Calculated properties

formula  symmetry  system  observed  method  volume [Å3/atom]
cadmium germanium nitride (CdGeN2)  R-3m  -  -  PBEsol  11.0
AuTi2H2  I4/mmm  -  -  r²SCAN  11.1
Au2PdLi2Na  P4/mmm  -  -  r²SCAN  15.7
Ti2InC  P63/mmc  +1% biaxial strain in the (0001) plane  -  r²SCAN  15.3
SnCdCa2S4  I4/mmm  -  -  vdW-DF-cx  22.3
ZnHgSe2  P3m1  -  -  Stillinger-Weber (force field)  25.3
TiRbF5  Pmmn  -  -  r²SCAN  15.2
HfGeTe  P4/nmm  no spin  HfGeTe (P4/nmm): volume 21.22 Å³/atom (diffraction)  PBE  24.1